First-principles data

r2SCAN meta-GGA gives Ta6VOs (I4/mmm) a formation energy of -0.20 eV per atom.
r2SCAN meta-GGA gives cobalt diarsenide (CoAs2) (Fm-3m) a formation energy of 0.01 eV per atom. As measured, CoAs2 (marcasite, Pnnm) has a formation enthalpy of -0.318 eV/atom (298 K).
r²SCAN+U predicts that NiMnSc2O6 (P21/c) has a formation energy of -2.78 eV per atom.
MACE-MPA-0 (machine-learned potential) predicts that USb2 (P4/nmm) has a formation energy of -0.25 eV per atom. Experimentally, it has a formation enthalpy of -175.7 kJ/mol (298.15 K, National Bureau of Standards evaluation of thermochemical data).
rMS-RPBEl predicts that LaAg (Pnma) (remark: doubtful: it includes the strain energy of another functional's geometry) has a formation energy of -0.30 eV per atom.
r2SCAN meta-GGA gives TiMo3Fe8 (P3m1) a formation energy of 0.07 eV per atom.
r²SCAN+rVV10 gives K2LiScBr6 (Fm-3m) a formation energy of -1.92 eV per atom.
r2SCAN meta-GGA gives Y3GaC (Pm-3m) a formation energy of -0.60 eV per atom.
HSE06 hybrid DFT predicts that MgAgO2 (Cmmm) (remark: doubtful: it includes the strain energy of another functional's geometry) has a formation energy of -1.31 eV per atom.
r2SCAN meta-GGA gives Lu2NbBiO8 (C2) a formation energy of -2.80 eV per atom.
r²SCAN+rVV10 predicts that CsCuHg2Cl8 (P-1) has a formation energy of -1.01 eV per atom.
r²SCAN+rVV10 predicts that Pb7Bi4Te13 (P-1) has a formation energy of -0.36 eV per atom.
r2SCAN meta-GGA gives Sc4Zr3TiCo8 (Pm-3m) (remark: doubtful) a formation energy of -0.36 eV per atom.
r²SCAN+SOC predicts that YGe3 (Cmcm) has a formation energy of -0.48 eV per atom.
r2SCAN meta-GGA predicts that Ag5Al4 (P-1) has a formation energy of -0.03 eV per atom.
r2SCAN meta-GGA gives Pt4AgTi3Cu2 (Pmmm) a formation energy of -0.60 eV per atom.
r²SCAN+U predicts that NaMoO(PO4) (C2/c) has a formation energy of -2.37 eV per atom.
DFT (PBEsol) predicts that SrNiCuZn (R3m) has a formation energy of -0.15 eV per atom.
r²SCAN+rVV10 predicts that Ca2Ni3CuSnSi (P3m1) has a formation energy of -0.34 eV per atom.
rev-vdW-DF2 predicts that Sn2ZnO2Cl2 (C2/m) has a formation energy of -1.41 eV per atom.
r²SCAN+D4 predicts that LaTa2W2O11Cl2 (I4/mmm) has a formation energy of -2.71 eV per atom.
r2SCAN meta-GGA gives NiPd3Te2 (Ibam) a formation energy of -0.22 eV per atom.
r2SCAN meta-GGA predicts that SnPb4SeTe4 (I4/mmm) has a formation energy of -0.47 eV per atom.
r2SCAN meta-GGA gives Rb7Au5O2 (Immm) a formation energy of -0.66 eV per atom.
rMS-RPBEl gives MoReS3Te (P3m1) (remark: doubtful: it includes the strain energy of another functional's geometry) a formation energy of -0.34 eV per atom.
r2SCAN meta-GGA predicts that BaLaCuS3 (Pnma) has a formation energy of -1.97 eV per atom.
r2SCAN meta-GGA gives TiNbZnSn (Pmmm) a formation energy of -0.23 eV per atom.
r2SCAN meta-GGA predicts that Sc3Pd2GaSn3 (P-6) has a formation energy of -0.74 eV per atom.
HSE06 hybrid DFT predicts that Rb3CrH6 (Fm-3m) has a formation energy of -0.24 eV per atom.
r2SCAN meta-GGA predicts that Zr3Nb2Ge3 (P63/mcm) has a formation energy of -0.80 eV per atom.
r2SCAN meta-GGA predicts that PdAu2Bi (P4/mmm) has a formation energy of -0.02 eV per atom.
r²SCAN+rVV10 gives Y5CuBi3 (P-62m) a formation energy of -0.79 eV per atom.